Benchmark for BaCeO3 (Pnma)

### Thermal expansion at 300 K
| source | value | notes |
|---|---|---|
| r2SCAN, quasi-harmonic to first order | 9.1 10⁻⁶/K | calculated |
| DFT-r2SCAN | 9.5 10⁻⁶/K | calculated |
| measured | 11.2 10⁻⁶/K | 298 to 1000 K |

### Heat capacity at 300 K
| source | value | notes |
|---|---|---|
| r2SCAN, quasi-harmonic to first order, at constant pressure, with the electrons' part, if any | 112 J/(K mol BaCeO3) | calculated |
| measured | 114.8 J/(mol K) | heat capacity, polycrystal, 298.15 K, adiabatic calorimetry |

### Formation energy
| source | value | notes |
|---|---|---|
| r2SCAN+U | -3.517 eV/atom | calculated |
| DFT-PBE | -3.164 eV/atom | calculated |
| DFT-HSE06 | -3.201 eV/atom | calculated |
| DFT-r2SCAN | -3.428 eV/atom | calculated |
| measured | -1688.6 kJ/mol, or -3.5002 eV/atom | formation enthalpy, perovskite, powder, 298 K, solution calorimetry |
| measured | -1690 kJ/mol, or -3.503 eV/atom | formation enthalpy, 298.15 K, solution calorimetry in HCl + KI |
| measured | -1686.5 kJ/mol, or -3.4959 eV/atom | formation enthalpy, 298.15 K, calorimetry |